Q: What does DFT-PBEsol give for Cs2Rb2TeHI (space group Imm2)?
A: The B_0 is 12 GPa.

In experiments on KMgF3 (Pm-3m), the bulk modulus is 71.2 GPa (cubic perovskite, high-pressure synchrotron powder x-ray diffraction).
Q: What does AM05 give for perovskite KMgF3?
A: The B_0 is 67 GPa.

Task: estimate the DFT-r2SCAN result for cubic ScB12.
Answer: B_0 224 GPa

Task: estimate the DFT-r2SCAN result for ScCuGa2 (space group Cmcm, No. 63).
Answer: B_0 105 GPa

Task: estimate the DFT-r2SCAN result for Ba5AgAu2 (space group I4/mcm, No. 140).
Answer: B_0 20 GPa

Q: What does DFT-r2SCAN give for VNiSb (space group Pnma)?
A: The B_0 is 116 GPa.

Q: What does r²SCAN+rVV10 give for Be2V2O7 (space group P-1, No. 2)?
A: The B_0 is 101 GPa.

Q: What does PET-MAD-S 1.6 (machine-learned potential) give for Fr2Na2TeSe (space group Imma, No. 74)?
A: The B_0 is 15 GPa.

Q: What does DFT-r2SCAN give for Pb2Ni2O7 (space group Fd-3m, No. 227)?
A: The B_0 is 189 GPa.

Task: estimate the PET-MAD-S 1.6 (machine-learned potential) result for Ba2Pt2Pd2P3 (space group I-4m2, No. 119).
Answer: B_0 103 GPa

Q: What does SevenNet-0 (machine-learned potential) give for Co5Ni3Ru2 (space group Amm2)?
A: The B_0 is 191 GPa.

Task: estimate the DFT-r2SCAN result for Mo2Mn6Si2B3 (space group Pmmn, No. 59).
Answer: B_0 167 GPa

Q: What does DFT-PBEsol give for Mn5Mo (space group C2/m, No. 12)?
A: The B_0 is 253 GPa.

Task: estimate the DFT-r2SCAN result for Sr4Ga(CN2)N3 (space group P21/c).
Answer: B_0 65 GPa

Task: estimate the PET-OMat-S (machine-learned potential) result for GaBP2 (space group R3m, No. 160) (fixed GaBAs2 cell).
Answer: B_0 49 GPa

Task: estimate the MACE-MPA-0 (machine-learned potential) result for ZrW2NbC4 (space group C2/m).
Answer: B_0 278 GPa

Q: What does DFT-r2SCAN give for Ba2CuAu2 (space group C2/m, No. 12)?
A: The B_0 is 39 GPa.

Q: What does MACE-MPA-0 (machine-learned potential) give for Hf2Ir6B (space group Fm-3m, No. 225)?
A: The B_0 is 298 GPa.

Task: estimate the PET-MAD-S 1.6 (machine-learned potential) result for Ta3AlC (space group Cmcm, No. 63).
Answer: B_0 190 GPa

Task: estimate the DFT-PBEsol result for Cs2MgAu9 (space group Pmm2, No. 25).
Answer: B_0 74 GPa

Q: What does DFT-r2SCAN give for Na2Pd(NO2)4 (space group Pna21, No. 33)?
A: The B_0 is 26 GPa.

Q: What does DFT-r2SCAN give for CaNiIn4 (space group Cmcm)?
A: The B_0 is 62 GPa.

Q: What does DFT-r2SCAN give for Cs4(HSeO4)2(H3AsO4)(SeO4) (space group P21, No. 4)?
A: The B_0 is 18 GPa.

Q: What does DFT-r2SCAN give for Mg4Ni5Bi4 (space group R3m)?
A: The B_0 is 80 GPa.